Computed values

La<sub>5</sub>Ge<sub>2</sub>Te<sub>2</sub> (Cmce)
functional: r²SCAN+rVV10
orbital-resolved DOS at E<sub>F</sub> for La 5d (eV⁻¹ per La atom): 1.21
orbital-resolved DOS at E<sub>F</sub> for La 4f (eV⁻¹ per La atom): 0.098
orbital-resolved DOS at E<sub>F</sub> for Ge 4s (eV⁻¹ per Ge atom): 0.009
orbital-resolved DOS at E<sub>F</sub> for Ge 4p (eV⁻¹ per Ge atom): 0.13
orbital-resolved DOS at E<sub>F</sub> for Te 5s (eV⁻¹ per Te atom): 0.007
orbital-resolved DOS at E<sub>F</sub> for Te 5p (eV⁻¹ per Te atom): 0.066

SnPb<sub>4</sub>S<sub>5</sub> (C2/m)
functional: HSE06
theoretical largest spacing between adjacent energy levels near the Fermi level: 0.502 eV
theoretical electronic gap between occupied and empty levels: 0.502 eV
experiment: Pb0.8Sn0.2S (alloy, Pnma): band gap 1.22 eV (295 K, diffuse reflectance)

(02-1)-oriented VTi<sub>6</sub>O<sub>12</sub> surface (P1)
functional: r²SCAN
work function: 4.06 eV

CeYS2 (R-3m)
functional: r²SCAN
total magnetic moment per atom: 0.30 μB/atom

anti-NiAs-type NbN
functional: r²SCAN
shear modulus: 213 GPa
Young's modulus E: 527 GPa
Poisson coefficient: 0.24
mass density: 8.33 g/cm³
incompressibility K: 334 GPa
universal elastic anisotropy index: 0.04
experiment: NbN (hexagonal epsilon, P63/mmc): bulk modulus 373 GPa (ceramic, 300 K, ultrasonic measurements); NbN (hexagonal epsilon-NbN, P63/mmc): shear modulus 200.5 GPa (ceramic, 300 K, ultrasonic interferometry), Poisson's ratio 0.272 (ceramic, 300 K, ultrasonic interferometry); NbN (hexagonal): density 8.43 g/cm³; NbN (ε, hexagonal, P63/mmc): Young's modulus 480 GPa

Al<sub>2</sub>SrTe<sub>4</sub> (P4/nbm)
functional: PBEsol
lattice parameter a: 8.188 Å
cell parameter along the c axis: 6.661 Å
mass density: 4.849 g/cm³
⟨d<sub>NN</sub>⟩: 2.751 Å
avg. distance from Te to its 2 NNs: 2.637 Å

LiZr2Rh2CuPbSn (R3m)
functional: r²SCAN+rVV10
shear modulus: 42 GPa
Young's modulus E: 114 GPa

cubic zirconia (111) on a LaOS (110) substrate
functional: r²SCAN+rVV10 with HSE06 band edges
VBM of ZrO<sub>2</sub> relative to LaOS: -3.26 eV
CBM of ZrO<sub>2</sub> relative to LaOS: -0.781 eV

Bi<sub>3</sub>AsS<sub>6</sub> (Cmc2<sub>1</sub>)
functional: r²SCAN + spin-orbit coupling
remark: The undoped crystal's own electrons and holes change the coefficient by 10 μV/K or more up to 10¹⁸ per cm³ at 900 K, and the second set's often at heavier doping and lower temperature too. Those values hang on the gap, and on giving electrons and holes the same relaxation time. r2SCAN usually makes a gap too narrow. HSE06 gives these bands a gap of 1.38 eV
undoped electrical conductivity over relaxation time at 600 K: 0.00040 ×10¹⁸ per Ω m s
undoped electrical conductivity over relaxation time at 900 K: 0.019 ×10¹⁸ per Ω m s

CdCuAgGeSe<sub>4</sub> (I-4)
functional: r²SCAN+rVV10
slope of ω(P) for the highest-energy phonon: 5.7 cm-1/GPa
−∂ln ν/∂ln V for the topmost phonon mode: 1.31
min. Grüneisen γ (modes ≥ 50 cm-1): -0.3
bulk modulus: 62 GPa

WBi<sub>2</sub>O<sub>6</sub> (Aea2), +2% biaxial strain parallel to (100), zero out-of-plane strain
functional: HSE06
remark: doubtful
harmonic average of the effective mass of holes over crystal directions: 2.874 mₑ

InGeP (P3m1)
functional: LDA
density of electronic states g(E) within roughly 0.2 eV on either side of the Fermi level: 0.314 states/eV per atom
⟨v<sub>F</sub>⟩: 9.600 10⁵ m/s

HfPt4Se9Te (P3m1), +2.4% biaxial strain in the (0001) plane, other dimensions held
functional: HSE06+D3(BJ)
theoretical E<sub>gap</sub>: 0.00 eV

SrAgAl (P21/c)
functional: r²SCAN
single-crystal elastic constant C11: 64.3 GPa
single-crystal elastic constant C12: 22.5 GPa
single-crystal elastic constant C13: 37.9 GPa
single-crystal elastic constant C22: 58.0 GPa
single-crystal elastic constant C23: 40.8 GPa
single-crystal elastic constant C33: 63.4 GPa

melt-quenched amorphous silicon aluminum zirconium oxynitride (Al/(Si+Al+Zr) = 0.39, Zr/(Si+Al+Zr) = 0.1, N/(N+O) = 0.39)
functional: r²SCAN+rVV10
remark: a learned potential made the glass
ρ: 3.220 g/cm³
elastic modulus: 151.771 GPa
average cation coordination number: 4.331
mean bond distance: 1.815 Å
formation energy per atom (E<sub>form</sub>): -2.300 eV atom⁻¹

Bi<sub>2</sub>Pd<sub>2</sub>ZrMg (I-42d)
functional: r²SCAN
√⟨u²⟩ per Cartesian component for Mg at 0 K: 0.063 Å
√⟨u²⟩ per Cartesian component for Zr at 0 K: 0.037 Å
√⟨u²⟩ per Cartesian component for Pd at 0 K: 0.038 Å
√⟨u²⟩ per Cartesian component for Bi at 0 K: 0.032 Å